Task: estimate the DFT (r2SCAN) result for trigonal SnSi2Ge3 (P3m1) ((0001) plane strained biaxially by -1.5%, remaining dimensions unchanged).
Answer: ΔE vs. the undeformed cell 6.578 meV per atom and average of the two in-plane principal stresses (tension taken as positive) -2.878 GPa

Q: What does r2SCAN+U give for monoclinic Mo2Dy5O12 (C2)?
A: The average volume per atom is 13.2 Å³ per atom.

Q: What does DFT (r2SCAN) give for monoclinic NbTaTi2C3 (Cm)?
A: The density of states within about 0.2 eV of the Fermi energy is 0.334 states/eV per atom.

Task: estimate the GW (G0W0 from r2SCAN) result for tetragonal In2AgPSe2 (I-4m2).
Answer: QP renormalization factor Z_VBM 0.72 and quasiparticle renormalization factor Z at the CBM 0.75

Task: estimate the DFT (r2SCAN) result for tetragonal Pd3Rh (I4/mmm).
Answer: magnetization 0.51 T and spin polarisation at the Fermi level -44 %

Task: estimate the r2SCAN+rVV10 result for orthorhombic Sn2MnSbS5 (Cmc2_1).
Answer: maximum local spin magnetic moment μ_spin within a sphere 3.50 μB and stabilization energy of the best altermagnetic state over the best competing magnetic state -22 meV per magnetic atom

Q: What does r2SCAN + SOC give for tetragonal SnRaF4 (P4/nmm)?
A: The spin splitting of the valence band is 0.00 meV, the valence-band spin-splitting constant is 0.00 eV Å, the SOC-induced conduction-band spin splitting is 0.00 meV and the conduction-band spin-splitting coefficient α is 0.00 eV Å.

Task: estimate the DFT (r2SCAN) result for tetragonal FeMgSb (P4/nmm).
Answer: computed Eg 0.00 eV

Task: estimate the DFT (r2SCAN) result for monoclinic Ni3Y4C5 (C2/m).
Answer: average Bader volume of Y 15.2 Å³, average Bader volume of Ni 16.6 Å³ and average Bader volume of C 12.9 Å³

Task: estimate the DFT (r2SCAN) result for hexagonal InCa3Na3P4 (P6_3mc).
Answer: electric field gradient Vzz at Na 1.31 ×10²¹ V/m², EFG asymmetry parameter η at the Na site 0.93, unsigned quadrupole coupling constant (QCC) of Na 3.28 MHz, highest Na NQR frequency 1.86 MHz, electric field gradient Vzz at Ca 0.76 ×10²¹ V/m² and EFG asymmetry parameter η at the Ca site 0.60

Task: estimate the r2SCAN+rVV10 result for Pnma Nb2C(100) on P4/mbm Hf3Si2(111).
Answer: work per unit area to separate the interface into two free surfaces 3.93 J/m^2, shortest nearest-neighbor distance across the interface 2.23 angstrom and work function of the film minus that of the substrate -0.402 eV

In experiments on AlN (F-43m), the smallest direct gap is 5.93 eV (film, spectroscopic ellipsometry).
Task: estimate the hybrid DFT (HSE06) result for AlN (F-43m) (-0.5% uniaxial strain along [111]).
Answer: computed minimum direct energy gap 5.570 eV

Task: estimate the DFT (r2SCAN) result for MgFePd14 (P4/mmm).
Answer: average volume per atom 14.8 Å³ per atom

Task: estimate the DFT (r2SCAN) result for tetragonal NiLaBC (P4/nmm).
Answer: imaginary dielectric function ε2 (interband only) at 0.5 eV 19, imaginary dielectric function ε2 (interband only) at 0.75 eV 26, imaginary dielectric function ε2 (interband only) at 1 eV 23, imaginary dielectric function ε2 (interband only) at 1.25 eV 20, imaginary dielectric function ε2 (interband only) at 1.5 eV 16 and imaginary dielectric function ε2 (interband only) at 2 eV 16

Task: estimate the DFT (r2SCAN) result for tetragonal Mo3Ta4 (I4/mmm).
Answer: D_calc 14.3 g/cm^3

Task: estimate the MACE-MPA-0 (machine-learned potential) result for monoclinic Al2Pd4CaSr (P2_1/m) (SL with (m, n) = (2, 2)).
Answer: incompressibility 46 GPa